r2SCAN gives KLi₂P₂ (space group I4/mmm, #139) a volume of 19 Å³/atom.

a calculation of effective masses (r2SCAN on HSE06's structure, without spin-orbit coupling) predicts that BaCuSbSe₃ (space group Cc, #9) has a hole mass in the lightest direction of 0.23 mₑ, a hole mass in the heaviest direction of 0.67 mₑ, a holes' distance to the next band at their edge of 0.53 eV, an electrons' least distance to the next band, among the states near their edge of 0.17 eV, a holes' least distance to the next band, among the states near their edge of 0.34 eV and a mean mass of the heavier carrier in r2SCAN of 0.39 mₑ.

r2SCAN predicts that Si: the Si(001) surface with 1 As, 2 B and 2 H added, structure 71cfc3 has an energy from the start of -4.52 eV.

r2SCAN gives Ti₂ZrC₃ (space group I4/mmm, #139) a density of states within about 0.2 eV of the Fermi level of 0.122 states/eV per atom.

LDA predicts that CuNiAl₂ (space group Fm3̄m, #225) has a volume of 12 Å³/atom.

revPBE predicts that Cs4BaBr6 (space group R-3c) has a calculated band gap of 4.5 eV.

r2SCAN gives Rb2TeO3 (space group P21/c) a density of 4.29 g/cm³, an energy above competing phases of 8 meV/atom and a cohesive energy of 3.65 eV/atom.

PET-OMat-S+D3(BJ) (machine-learned potential) predicts that GaAlP₂ (space group P3m1, #156) (+2% biaxial strain parallel to (0001)) has a volume of 21 Å³/atom.

r2SCAN gives AgCaYTe3 (space group R3m) a density of 5.33 g/cm³, an energy above competing phases of 27 meV/atom and a cohesive energy of 3.99 eV/atom.

As measured, LiMgPO4 (Pnma) has a volume of 10.05 Å³/atom (diffraction). r2SCAN predicts that olivine-type LiMgPO₄ has a volume of 10 Å³/atom.

MACE-MPA-0 (machine-learned potential) predicts that TiVCN (space group P3m1, #156) has a lowest optical phonon at the zone centre (negative if imaginary) of 206.2 cm⁻¹.

r2SCAN gives RbPbO(BO₃) (space group Pnma, #62) a density of 5.86 g/cm³ and a cohesive energy of 4.82 eV/atom.

r2SCAN gives Cd₂OF₂ (space group P3̄m1, #164) an electronic permittivity by r2SCAN of 3.93.

rev-vdW-DF2 predicts that Ca2TeI2 (space group R-3m) has a density of 4.18 g/cm³ and an energy above competing phases of 1 meV/atom.

r2SCAN gives CsAgCl₂ (space group C2/c, #15) a calculated least direct gap of 3.13 eV.

HSE06 predicts that K₂ZnSbCl (space group P6₃/mmc, #194) has a net moment of 0.0 μB/atom.